DFT results

formula	space group	case	method	result	measured
bilayer nickelate La326	-	-1.2% biaxial strain in the (001) plane	DFT-r2SCAN	lattice constant a 3.885 Å; lattice constant c 19.66 Å; density 7.054 g/cm³; mean distance to the nearest neighbour 2.143 Å; shortest distance from La to its first shell of neighbours 2.342 Å; longest distance from La to its first shell of neighbours 2.545 Å	unstrained La3Ni2O6 (I4/mmm): a = 3.969, c = 19.315 Å (298 K, diffraction)
BeI2	I41/acd	-	OFR2	lattice constant a 12.231 Å; lattice constant c 21.233 Å	a = 12.19, c = 21.325 Å (diffraction)
C10H8Br2F2N2Pd	P-1	-	rVV10	lattice constant a 4.556 Å; lattice constant b 7.668 Å; lattice constant c 9.034 Å; density 2.554 g/cm³; mean distance to the nearest neighbour 1.310 Å; shortest distance from F to its first shell of neighbours 2.003 Å	-
Sn2InSbTe5	P21	Hg substituting for Sb, 1 in 4	r2SCAN+rVV10	lattice constant a 4.340 Å; lattice constant b 14.04 Å; lattice constant c 10.03 Å; mean distance from the doped site to its 6 nearest neighbours 3.159 Å; change in volume per atom 0.434 %	-
CaZn₃Al	I4mm, tetragonal	at 2 GPa	DFT-r2SCAN	lattice constant a 4.191 Å; lattice constant c 10.53 Å; density 4.727 g/cm³; mean distance to the nearest neighbour 2.631 Å; mean distance from the Zn site to its first shell of neighbours 2.511 Å	-
HfZr3S7Se	P3m1	Nb substituting for Zr (site 1 of 3), 1 in 9	r2SCAN+D3(BJ)	lattice constant a 3.647 Å; lattice constant c 23.54 Å; mean distance from the doped site to its 6 nearest neighbours 2.501 Å; change in volume per atom -1.303 %	-
carbon ditelluride	Pa3̄, cubic	at 6 GPa	r2SCAN+D3(BJ)	lattice constant a 6.798 Å; density 5.650 g/cm³; mean distance to the nearest neighbour 1.901 Å; shortest distance from Te to its first shell of neighbours 1.901 Å; longest distance from Te to its first shell of neighbours 1.901 Å; change in volume -27.36 %	-
CoPd₅	R32, rhombohedral	point defect Ir_{Co}, 1 in 4	DFT-PBEsol	lattice constant a 4.696 Å; lattice constant c 13.37 Å; mean distance from the doped site to its 12 nearest neighbours 2.731 Å; change in volume per atom 0.783 %	-
L12 CrNi₃	-	-	DFT-PBEsol	lattice constant a 3.496 Å	-
C5FeO5	C2/c	-	HSE06+D3	lattice constant a 11.71 Å; lattice constant b 6.751 Å; lattice constant c 9.308 Å; density 1.860 g/cm³; mean distance to the nearest neighbour 1.202 Å; β of the conventional cell 108.1 °	a = 11.71, b = 6.8, c = 9.28 Å (X-ray diffraction, on the paper's own axes)
rocksalt quicklime	-	-	DFT-r2SCAN	lattice constant a 4.795 Å	a = 4.797 Å (face-centred cubic)
Na₃TaTe₄	R3m, rhombohedral	-	DFT-HSE06	lattice constant a 11.38 Å; lattice constant c 6.949 Å; density 4.856 g/cm³; mean distance to the nearest neighbour 2.871 Å; mean distance from Ta to its 4 nearest neighbours 2.617 Å	-